Simulation summary

P42/mnm MgF2(110) on P63/mmc MoTe2(0001), fit 2 by r2SCAN+rVV10 -> work per unit area to separate the interface into two free surfaces 0.269 J m⁻², shortest nearest-neighbor distance across the interface 3.13 Å, interface dipole -0.160 eV
Ba2Ag4ZnGa3 (P-4m2, no. 115) by r²SCAN (remark: elastically unstable) -> crystal density 6.96 g/cm3
szomolnokite (FeSO4·H2O) by vdW-DF2, Reuss's bound, as under hydrostatic pressure -> K_0 45 GPa [lab value: bulk modulus 45 GPa (high-pressure diffraction)]
NaPN2 (I-42d, no. 122), temperature: 300 by Boltzmann equation in PET-MAD, on a structure that the potential relaxed and DFT didn't -> MLIP-BTE fraction of phonon thermal conductivity arising from intermode tunneling at 300 K 2.59 %, 4-phonon scattering normalised by total scattering for heat-transporting modes at 300 K (phonon Boltzmann equation, MLFF) 9.0 %, mean free path above which phonons carry half of the heat at 300 K (Boltzmann transport, machine-learned potential) 49.5 nm, κ_lat (a axis, 300 K, MLIP-BTE) 16.39 W/(m K), MLIP-based phonon thermal conductivity in the b direction at 300 K from Boltzmann transport theory 16.39 W/(m K), κ_L along c at 300 K (MLIP-BTE) 11.30 W/(m K)
Rb2BiNpTe4 (P2/m, no. 10) by r2SCAN+rVV10 -> first-neighbor distance r(Bi–Te) 3.17 Å, first-neighbor distance r(Np–Te) 3.17 Å, first-neighbor distance r(Rb–Te) 3.63 Å
RbKTl2O2 (Cm, no. 8) by r²SCAN -> n(Tl 6p) per atom summed over filled states 1.1, VBM-referenced center of mass of the occupied Tl 6p partial DOS -1.79 eV, n(O 2p) per atom summed over filled states 5.0, VBM-referenced center of mass of the occupied O 2p partial DOS -1.83 eV
Zr3Te (P4/mmm, no. 123) by GGA-PBEsol -> lowest q = 0 optical phonon frequency ν_opt (minus sign if imaginary) -120.1 cm-1
LaCuO2(11-20) [R-3m]/LiTaO3(11-20) [R3c] interface by r2SCAN+rVV10 -> work per unit area to separate the interface into two free surfaces 1.23 J m⁻², shortest nearest-neighbor distance across the interface 1.98 Å, interface dipole -1.81 eV
Tl3GdS3 (P2_1/m, no. 11) by r2SCAN+rVV10 -> highest spin moment in any atom-centred sphere 6.96 μB
Zr2CoIrAs2 (Pm, no. 6) by HSE -> calculated VBM–CBM gap 1.54 eV
OsPtAl2(101) surface (P4/mmm, no. 123) by r²SCAN -> specific surface energy 2.41 J m⁻²
KNaP2 (P2_12_12_1, no. 19) by r²SCAN -> calculated VBM–CBM gap 1.17 eV
TiPt2S3Se3 (P3m1, no. 156), -4.5% biaxial strain in the (0001) plane, other dimensions held by rVV10 -> lowest q = 0 optical phonon frequency ν_opt (minus sign if imaginary) 26.77 cm-1
BeAl2GeO6 (Pnma, no. 62) by r²SCAN -> crystal density 4.54 g/cm3, atomization energy per atom 5.99 eV/atom
WMn2Ga (P4/mmm, no. 123) by r²SCAN (remark: doubtful) -> volume 14.3 A^3/atom
Ba3CaS4 (Cmmm, no. 65) by r2SCAN+rVV10 -> single-crystal elastic constant C11 86.3 GPa, single-crystal elastic constant C12 18.3 GPa, single-crystal elastic constant C13 44.1 GPa, single-crystal elastic constant C22 111 GPa, single-crystal elastic constant C23 19.2 GPa, single-crystal elastic constant C33 83.6 GPa
ScNi2In2 (P4/nmm, no. 129) by r²SCAN -> average Bader charge of Sc 1.58 e, average Bader charge of Ni -0.66 e, average Bader charge of In -0.13 e
SrPbAc2O6 (R3, no. 146) by r²SCAN -> ΔH_f -2.73 eV/atom
Ca3(BO3)P (P6_3/mmc, no. 194), temperature: 300, mass of: Ca, mass: 87.6 by Boltzmann equation in the hybrid HSE06, with Ca's mass set to 87.6 -> proportion of lattice thermal conductivity due to interband phonon tunnelling at 300 K (Boltzmann transport, HSE06, modified mass for one element) 9.59 %, four-phonon scattering fraction for heat-carrying phonons at 300 K (BTE, HSE06, one element's mass changed) 8.3 %, 50% heat accumulation mean free path Λ_50 at 300 K from the Boltzmann transport equation (HSE06, mass substitution on one element) 24.2 nm, HSE06 phonon BTE thermal conductivity in the a direction at 300 K with a modified mass for one atomic species 2.22 W/(m K), HSE06 phonon thermal conductivity in the b direction at 300 K from Boltzmann transport theory with one element's mass artificially altered 2.22 W/(m K), HSE06 phonon thermal conductivity in the c direction at 300 K from the Boltzmann transport equation with the mass of one atomic species changed 2.73 W/(m K)
GeTe(111) [Fm-3m] on top of Ag2BaSnSe4(010) [I222] by r2SCAN+rVV10 with HSE06 band edges -> VBO (film − the substrate) 0.66 eV, CBO (film − the substrate) 0.07 eV
MgCd2Se3(10-10) surface (P-3m1, no. 164), 3.4 Å film by r²SCAN -> specific surface energy 0.47 J m⁻²
C14H11Cl2NO (P-1, no. 2) by r2SCAN+rVV10 -> ΔH_f -0.10 eV/atom
NaBa4F10 (C2/m, no. 12) by r2SCAN shifted to the HSE06 gap -> n(0) 1.50, optical permittivity ε_opt 2.24, RI at 589 nm 1.51, birefringence Δn at long wavelengths 0.092, optical birefringence at 589 nm 0.111, Abbe number V_d 42
Mn3Sb2S6 (Cmc21) by r2SCAN+rVV10, with PBEsol+U's ε∞ -> highest zone-centre phonon wavenumber with the longitudinal-optical (LO) correction 318 cm-1, maximum refractive index n over all polarization directions 3.58